- half-Heusler ZrPtSn: r2SCAN meta-GGA shortest Pt–Sn bond length 2.76 Å, shortest Zr–Pt bond length 2.76 Å
- Hf2TiGa in P4/mmm: r2SCAN meta-GGA imaginary part of the interband dielectric function at 3 eV 14, imaginary part of the interband dielectric function at 5 eV 8.8
- monoclinic Ba6RhS2Br3 in C2/m, monoclinic: r²SCAN+rVV10 formation enthalpy -1.8 eV/atom
- KIn3Cl6 in P21/c: r²SCAN+rVV10 effective mass of electrons 4.10 m_0
- orthorhombic MgAu8In2 in Immm, orthorhombic: HSE06 hybrid DFT computed Eg 0.0 eV
- hexagonal SrRuO3 in P6_3mc, hexagonal: DFT (PBEsol) cell volume per atom 13 Å^3/atom; vs measured: SrRuO3 (Pnma): volume = 12.08 Å³/atom (diffraction)
- orthorhombic SrLaCuTeSe2 in Cmcm, orthorhombic: r²SCAN+rVV10 electron density-of-states effective mass 0.91 m_0, effective density of states at the conduction band edge at room temperature 2.2e+19 cm⁻³, energy separation to the next conduction band 0.24 eV, hole effective mass 0.74 m_0, density of states effective mass of holes 1.7 m_0, valence-band effective DOS at room temperature 5.3e+19 cm⁻³
- monoclinic RbNdW2O8 in C2/c, monoclinic: r2SCAN meta-GGA O 2p orbital occupancy per atom 4.8, normalized first moment of the occupied O 2p projected density of states about the VBM -1.92 eV
- Rb3NaIrO6 in R-3c: r2SCAN meta-GGA mean atoms-in-molecules (AIM) basin volume for Rb 25.4 Å^3, mean atoms-in-molecules (AIM) basin volume for Na 9.0 Å^3, mean atoms-in-molecules (AIM) basin volume for Ir 9.5 Å^3, mean atoms-in-molecules (AIM) basin volume for O 16.1 Å^3
- Fmmm Rb2P3(111) on R-3m Sb2Te3(0001): r²SCAN+rVV10 separation work 0.31 J/m2, shortest distance across the interface 3.43 Å, interface dipole -1.62 eV
- AgCuZnSnSe4 in I-4, Se vacancy, in the growth that favours it most: r²SCAN+rVV10 with HSE06 band edges (remark: further charges may be stable) E_form (EF at midgap) 1.56 eV
- tetragonal HgBeTe2 in I-42d, tetragonal: HSEsol computed minimum direct band gap 1.94 eV, computed electronic band gap Eg with SOC included 1.62 eV, mass per unit volume 7.12 g/cm3, ΔE vs. competing phases 18 meV/atom